First-principles data

HSE06+D3 gives Ga12PoS11 [P3m1] a formation energy of -0.68 eV/atom. DFT (PBEsol) gives SrNbNO2 [I4cm] a formation energy of -2.41 eV/atom. SCAN predicts that Cs2AlH5 [P4/mmm] has a formation energy of -0.33 eV/atom. PET-OMat-S (machine-learned potential) predicts that Ir5RhCo4 [Amm2] has a formation energy of 0.03 eV/atom. r2SCAN meta-GGA gives La3Mg2Co2 [C2/m] a formation energy of 0.01 eV/atom. vdW-DF-cx gives Nb2HgCl6 [C2/m] (remark: doubtful: it includes the strain energy of another functional's geometry) a formation energy of -1.23 eV/atom. r2SCAN meta-GGA predicts that Au2MnAl [P4/mmm] has a formation energy of -0.37 eV/atom. r2SCAN-L predicts that Cu2HgSiSeTe3 [Cm] (ordering with Cm symmetry, 50% of pairs unlike) (remark: doubtful: it includes the strain energy of another functional's geometry) has a formation energy of -0.08 eV/atom. In experiments on Li2Si2O5 (Ccc2), the formation enthalpy is -2560 kJ/mol (powder, 298.15 K, hydrofluoric acid solution calorimetry). r2SCAN meta-GGA gives lithium disilicate [Pbcn] a formation energy of -2.83 eV/atom. r2SCAN+rVV10 predicts that RbK2InI4 [P2/m] has a formation energy of -1.38 eV/atom. r2SCAN meta-GGA predicts that Rh2SnAs [P21/m] has a formation energy of -0.55 eV/atom. r2SCAN meta-GGA predicts that BaPdAl2O5 [Cmcm] has a formation energy of -2.64 eV/atom. DFT (PBEsol) gives TiCuZnAl [Pmmm] a formation energy of -0.26 eV/atom. r2SCAN meta-GGA predicts that CaY3Ru [C2/m] has a formation energy of -0.16 eV/atom. r2SCAN meta-GGA gives Co2TaAl [Fm-3m] a formation energy of -0.50 eV/atom. r2SCAN meta-GGA predicts that YMo5 [P4/mmm] has a formation energy of 0.05 eV/atom.